rhombohedral LaScTe2 (R-3m) by r²SCAN+rVV10 → formation energy relative to the convex hull 50 meV atom⁻¹, cohesive energy 4.92 eV/atom, density of states at the Fermi level 0.67 per eV per atom, bare linear specific-heat coefficient γb 6.36 mJ/(mol K²), ρ 6.25 g/cc, heat of formation with spin-orbit effects included -1.544 eV/atom
monoclinic Bi3Se4 (C2/m) by r²SCAN+rVV10 → formation energy relative to the convex hull 110 meV atom⁻¹, cohesive energy 2.94 eV/atom, density of states at the Fermi level 0.31 per eV per atom, bare linear specific-heat coefficient γb 5.11 mJ/(mol K²), ρ 7.25 g/cc, heat of formation with spin-orbit effects included -0.238 eV/atom [observed: Bi3Se4 (R-3m): formation enthalpy -204.5 kJ/mol (powder, 298 K, EMF of concentration cells)]
rhombohedral Np3S8Tl3U (R-3m) by r²SCAN+rVV10 → formation energy relative to the convex hull 51 meV atom⁻¹, cohesive energy 5.03 eV/atom, density of states at the Fermi level 0.22 per eV per atom, bare linear specific-heat coefficient γb 7.8 mJ/(mol K²), ρ 7.06 g/cc, heat of formation with spin-orbit effects included -1.450 eV/atom
ScZr2Cu3 (Cmmm) by DFT (r2SCAN) → formation energy relative to the convex hull 42 meV atom⁻¹, cohesive energy 4.67 eV/atom, density of states at the Fermi level 0.71 per eV per atom, bare linear specific-heat coefficient γb 10.08 mJ/(mol K²), ρ 6.73 g/cc
orthorhombic Nb2PdPt (Cmmm) by DFT (r2SCAN) → formation energy relative to the convex hull 31 meV atom⁻¹, cohesive energy 6.17 eV/atom, density of states at the Fermi level 0.69 per eV per atom, bare linear specific-heat coefficient γb 6.48 mJ/(mol K²), ρ 12.55 g/cc, heat of formation with spin-orbit effects included -0.512 eV/atom
hexagonal Pt2YZn3 (P6/mmm) by DFT (r2SCAN) → formation energy relative to the convex hull 0.0 meV atom⁻¹, cohesive energy 4.12 eV/atom, density of states at the Fermi level 0.44 per eV per atom, bare linear specific-heat coefficient γb 6.18 mJ/(mol K²), ρ 10.99 g/cc, heat of formation with spin-orbit effects included -0.786 eV/atom
Y3Ti2Al9 (Immm) by DFT (r2SCAN) → formation energy relative to the convex hull 88 meV atom⁻¹, cohesive energy 4.31 eV/atom, density of states at the Fermi level 0.36 per eV per atom, bare linear specific-heat coefficient γb 11.9 mJ/(mol K²), ρ 3.65 g/cc
tetragonal Al20FeU2 (I-42m) by DFT (r2SCAN) → formation energy relative to the convex hull 51 meV atom⁻¹, cohesive energy 3.89 eV/atom, density of states at the Fermi level 0.45 per eV per atom, bare linear specific-heat coefficient γb 24.6 mJ/(mol K²), ρ 4.44 g/cc, heat of formation with spin-orbit effects included -0.096 eV/atom